Calculated properties

WC predicts that YHfB4 (yttrium hafnium boride) (P6/mmm) (m/n superlattice, m = 2, n = 2) has a volume of 10.7 Å³/atom.
PBEsol predicts that Sn2GeSi (I212121) has a volume of 27.5 Å³/atom.
HSE06 gives intermetallic Nb3Mo2 (I4/mmm) a formation energy of -0.13 eV/atom.
r2SCAN+rVV10 gives TaN(10-11) [P-62m] deposited on Ni3Si(110) [Pm-3m] a work of separation of 3.89 J/m², a shortest distance across of 1.88 Å and a contact potential of -0.37 eV.
r2SCAN+U gives CsTlPu2Cl8 (P2/m) a formation energy of -2.17 eV/atom.
r2SCAN shifted to the HSE06 gap+SOC gives KNa2BiBr6 (potassium sodium bismuth bromide) (R3) a refractive index at 589 nm (across c) of 2.05 and a refractive index at 589 nm (along c) of 2.04.
r2SCAN+rVV10 predicts that Pna21 MgGeN2(010) on P63/mmc MoSe2(0001) has a work of separation of 0.359 J/m², a shortest distance across of 3.19 Å and an interface dipole of -0.0695 eV.
r2SCAN+rVV10 gives Mn3SbTe3 (P63/m) an electrons per atom (filled shells, Te 5s) of 1.9, a band centre from the Fermi level (filled shells, Te 5s) of -11.76 eV, an electrons per atom (filled shells, Te 5p) of 4.6 and a band centre from the Fermi level (filled shells, Te 5p) of -3.28 eV.
r2SCAN gives intermetallic FeIr6Zn (P4/mmm) a sizes of spin moments (with spin-orbit coupling, Fe) of 3.15 μB.
r2SCAN+rVV10 gives TaNi2(110) [I4/mmm] deposited on AlP(110) [F-43m] a shortest distance across of 2.31 Å and an interface dipole of 0.18 eV.
r2SCAN+rVV10 shifted to the HSE06 gap predicts that Ca2AsP (P3m1) has a refractive index at long wavelengths of 2.98, an electronic permittivity of 8.89, a refractive index at 589 nm of 3.90, a birefringence at long wavelengths of 1.240, a birefringence at 589 nm of 2.745 and an onset of direct absorption at 1 per μm of 2.21 eV.
r2SCAN+rVV10 predicts that the (131) surface of PbSe (Cmcm) (ending in PbSe over PbSe, from the bulk band edges) has a surface ionization energy of 4.90 eV.
PBEsol gives Ni2AuIn3 (Cmmm) a lowest optical phonon at the zone centre (negative if imaginary) of 61.26 cm⁻¹, an electron-phonon coupling constant λ of 0.268 and an electrons' mean free path at 300 K of 11.26 nm.
r2SCAN predicts that intermetallic NiRhZnIn (Pmmm) has a reflectance (450 nm) of 45 %, a reflectance (550 nm) of 55 %, a reflectance (633 nm) of 57 % and a reflectance (650 nm) of 57 %.
r2SCAN predicts that Y3O4Cl (Cmcm) has an isochoric specific heat at 298 K of 0.447 J/(g K).
r2SCAN gives Ag2F5 (silver fluoride) (C2/m) a theoretical least direct gap slope with log volume of -1.89 eV, a log moment slope with log volume of -1.06 and a hydrostatic bulk modulus of 28.0 GPa.
HSE12s gives MoN (P63/mmc) (+1% uniaxial strain along [0001], other dimensions held) a density of states within about 0.2 eV of the Fermi level of 0.271 states/eV per atom, an energy relative to the unstrained cell of 2.513 meV/atom and a uniaxial stress, positive in tension of 8.459 GPa.
r2SCAN predicts that tetragonal strontium titanium oxide (I4/mcm) ([100] axis strained uniaxially by -1%) (remark: without LO-TO splitting) has a highest zone-center phonon frequency of 839 cm-1. Experiment gives unstrained SrTiO3 (cubic perovskite, Pm-3m) a highest zone-centre phonon of 546.1 cm⁻¹ (single crystal, 300 K, FTIR reflectivity).
r2SCAN predicts that Ba2V2Se5 (barium vanadium selenide) (P-1) (remark: the magnetic order is undecided) has a largest atomic moment of 2.02 μB, a magnetisation of 0.00 T, a size of the spin polarisation at Fermi level of 0.00 % and a lead of parallel spins over the best other order of -26 meV per magnetic atom.
r2SCAN+rVV10 gives Y3ZrSb5 (yttrium zirconium antimonide) (P63/mcm) an interband ε2 (0.5 eV) of 21, an interband ε2 (0.75 eV) of 17, an interband ε2 (1 eV) of 20, an interband ε2 (1.25 eV) of 24, an interband ε2 (1.5 eV) of 23 and an interband ε2 (2 eV) of 24.
r2SCAN gives G-phase Co16Nb6Ge7 a bulk modulus of 208 GPa.
r2SCAN gives KCmS4 (P4/nbm) an energy above hull of 7 meV/atom, a cohesive energy of 4.12 eV/atom, a density of 4.79 g/cm³, a net moment of 0.00 μB per formula unit and a formation energy with spin-orbit coupling of -1.367 eV/atom.
r2SCAN gives SrRhGe3 (strontium rhodium germanide) (I4mm) a plasma frequency of 4.18 eV, a rms Fermi velocity of 6.35 ×10⁵ m/s, a resistivity times mean free path of 19.0 ×10⁻¹⁶ Ω m², a lowest plasma frequency of 3.91 eV, a highest plasma frequency of 4.67 eV and a resistivity times mean free path along best axis of 14.8 ×10⁻¹⁶ Ω m².
r2SCAN gives Tb4Si3S12 (P21/c) (remark: 4f levels left out) an energy above hull of 0.0 meV/atom and a density of 4.17 g/cm³. In experiments on it, the density is 4.256 g/cm³ (monoclinic, single crystal, calculated from X-ray cell).